Computed values

crystal; symmetry; case; lab value; method; result
lithium arsenide (Li3As); P63/mmc; uniaxial strain ε = +3% along [0001]; -; PBEsol+D3(BJ); calculated band gap 0.4 eV
SbTe2; C2/m; -; -; r2SCAN+rVV10; calculated band gap of a free layer 0.73 eV
MgAu8; P-31m; (0001) surface; -; r2SCAN meta-GGA; surface energy 0.9 J/m²
hafnium nickel silicide HfNi2Si2; I4/mmm; -; -; r2SCAN meta-GGA; "density 8.77 g/cm³; energy above competing phases -7 meV/atom; cohesive energy 5.78 eV/atom; states at Fermi level 0.47 per eV per atom"
CrGdH12N6; R-3; -; -; r2SCAN+rVV10; calculated band gap 2.9 eV
intermetallic Na2CdPb; F-43m; -; -; r2SCAN, from the optical spectrum; plasma energy of the free electrons 2.51 eV
Cl2I4OsTc; C2/m; -; -; r2SCAN+rVV10; net magnetic moment 0.0 μB per atom
TiNiSb; F-43m; -; volume = 16.92 Å³/atom (diffraction); DFT-LDA; volume 16 Å³ per atom
lithium hexafluoroferrate (Li3FeF6); P-31m; -; -; DFT (PBE); largest spin moment on one atom 3.926 μB
magnesium zinc oxide MgZn3O4; Pmm2; ε_biax = -3% in the (001) plane, all other strains zero; MgZn3O4 (alloy, P63mc): band gap = 3.83 eV (film, optical absorption); HSE06@PBE; calculated smallest direct gap 3.172 eV
calcium rhodium silicide CaRhSi3; Cmmm; -; -; r2SCAN meta-GGA; formation energy -0.6 eV per atom
MgCdTe2; P-4m2; -; -; DFT (PBE); static dielectric constant 10
intermetallic Zr3Cd; I4/mmm; -; -; DFT (PBEsol); "density 7.54 g/cm³; states at Fermi level 0.58 per eV per atom"
SnReS4; P-6m2; -; -; DFT-LDA; density of states within about 0.2 eV of the Fermi level 0.373 states/eV per atom
intermetallic Fe6Co5Ni; Cmmm; (010) surface plane, 11.9 Å slab; -; DFT (PBEsol); net magnetic moment 2.1 μB per atom
lithium chromium sulfide LiCrS2; P-3m1; -; ordered moment = 2.26 μB (powder, for Cr, neutron diffraction); r2SCAN+rVV10; "largest atomic moment 2.67 μB; magnetisation 0.00 T; lead of parallel spins over the best other order -14 meV per magnetic atom"